Calculated properties

[G₀W₀@r²SCAN] 1T-tin diselenide [P-3m1], start: r²SCAN: G0W0-corrected r2SCAN minimum direct band gap = 1.96 eV, smallest vertical gap minus band gap by single-shot GW on r2SCAN orbitals = 0.49 eV [expt.: smallest direct gap 1.62 eV (optical measurement)]
[r2SCAN meta-GGA] Bi3Ge6WO18 [P1] (remark: the magnetic order is undecided): net magnetic moment μ = 0.04 Bohr magnetons per atom
[r²SCAN+U] barium vanadium oxide BaV13O18 [P1]: E_above_hull = 2 meV atom⁻¹, mass density = 5.24 g/cc
[HSE06 hybrid DFT] Ba11Ir4O24 [I41/a]: computed E_g^dir = 0.99 eV
[GGA-PBEsol] cubic BaZrO3 [Pm-3m]: V/N = 14.7 Å³/atom [expt.: volume 14.73 Å³/atom (diffraction)]
[r²SCAN+SOC] zinc beryllium sulfide Zn3BeS4 [R3m], electron transport: peak τ-scaled power factor σS²/τ at 300 K under the constraint abs(S) ≥ 100 μV K⁻¹ = 1.9 ×10¹⁰ W/(m K² s), peak τ-scaled power factor σS²/τ at 600 K under the constraint abs(S) ≥ 100 μV K⁻¹ = 22 ×10¹⁰ W/(m K² s)
[r²SCAN+rVV10] monoclinic Ta6S(001) grown on orthorhombic NiGe(001): work of separation = 4.64 J m-2, shortest distance across the interface = 2.50 Å, contact potential = -0.842 eV
[r2SCAN meta-GGA] hafnium aluminum arsenide Hf3AlAs [Cmcm]: V/N = 20.8 Å³/atom
[GGA-PBEsol] hollandite TiO2 [I4/m] (remark: without LO-TO splitting): top zone-centre optical mode = 825 cm^-1 [expt.: TiO2 (rutile, P42/mnm): highest zone-centre phonon 826 cm⁻¹ (Raman-active B2g mode)]
[HSE06 hybrid DFT] Cu2ZnSnSe4 [I-42m]: computed E_g^dir = 0.69 eV [expt.: Cu2ZnSnSe4 (tetragonal (kesterite or stannite), I-4): band gap 0.95 eV (300 K, spectroscopic ellipsometry)]
[r2SCAN meta-GGA] Sr2NiRuZn6 intermetallic [R-3m]: shear elastic modulus = 25.8 GPa, Young's modulus = 68.6 GPa, Poisson coefficient = 0.33, mass density = 5.98 g/cc, bulk modulus = 67.5 GPa, A^U = 3.9
[r2SCAN meta-GGA] bismuth copper zirconium sulfide BiCuZrS4 [Imma], absolute temperature 300 K: 3rd-order/2nd-order force ratio in percent for thermal displacements with classical statistics = 19, percentage contribution of four-phonon processes to the scattering of heat-carrying phonons = 11, tunnelling contribution as a percentage of thermal conductivity = 10
[GGA-PBEsol] scandium gallium aluminum nitride ScGaAlN3 [P6_3mc], substitutional carbon impurity at the nitrogen site (next to 3 Al and 1 Sc), 1/18 substitution: net spin magnetization integrated over the cell = 1 Bohr magnetons, largest on-site spin moment = 0.481 Bohr magnetons
[r2SCAN meta-GGA] Zr2ON2 [P1]: CBM effective mass = 0.69 mₑ
[r2SCAN meta-GGA] Au2ZnAl intermetallic [P4mm]: V/N = 16.4 Å³/atom
[GGA-PBEsol] Cu3Ir [I4/mmm]: C13 = 194.8 GPa, C33 = 256.9 GPa, C44 = 103.7 GPa, Drude plasma energy ħω_p averaged over directions = 3.474 eV, in-plane Drude plasma frequency = 3.840 eV, c-axis Drude plasma frequency = 2.592 eV
[r²SCAN+rVV10] SrAu2S2 [I41/amd]: 5d orbital population per Au atom (occupied states) = 9.6, Au 5d-band center vs. VBM (occupied states) = -3.19 eV, 3p orbital population per S atom (occupied states) = 5.0, S 3p-band center vs. VBM (occupied states) = -3.10 eV
[r2SCAN meta-GGA] Mg8AuAl2 intermetallic [Immm] (remark: metallic, and in good metals electrons carry most of the heat): K/G = 2.28, longitudinal sound velocity = 4.94 km/s, transverse sound velocity = 2.60 km/s, average sound velocity = 2.90 km/s, Debye temperature = 316 K, κ_min = 0.75 W/(m K)
[r²SCAN+U] copper cobalt aluminum oxide Cu4Co3AlO8 [R-3m]: mass density = 6.16 g/cc, energy above the convex hull of competing phases = 0 meV atom⁻¹
[HSEsol] hafnium niobium carbide HfNb5C4 [C2/m]: DOS within ~0.2 eV of E_F = 0.290 states/eV per atom
[r2SCAN meta-GGA] Ba8ZnGa2 intermetallic [C2/m]: V/N = 43.9 Å³/atom
[r²SCAN+rVV10 shifted to the HSE06 gap] thallium bismuth zinc chloride TlBiZn2Cl8 [R-3]: refractive index extrapolated to infinite wavelength = 1.97, electronic contribution to the dielectric constant = 3.88, n(589 nm) = 2.03, static electronic birefringence = 0.010, Δn at 589 nm = 0.011, Abbe number (ν_d) = 23
[r2SCAN meta-GGA] calcium iridium copper germanide Ca2Ir3CuGe4 [P-4m2]: resistivity–mean free path product along the worst axis = 27.9 ×10⁻¹⁶ Ω m²
[r²SCAN with HSE06 band edges] Mg2ZnSe2S [Cmc2_1], magnesium-site vacancy, under the most favorable growth conditions for the defect: energy of formation for net charge +4 with the electron chemical potential at the VBM = 1.44 eV, energy of formation for net charge +3 with the electron chemical potential at the VBM = 0.84 eV, energy of formation for net charge +2 with the electron chemical potential at the VBM = 0.73 eV, energy of formation for net charge +1 with the electron chemical potential at the VBM = 2.12 eV, energy of formation for net charge 0 with the electron chemical potential at the VBM = 2.77 eV, energy of formation for net charge -1 with the electron chemical potential at the VBM = 3.33 eV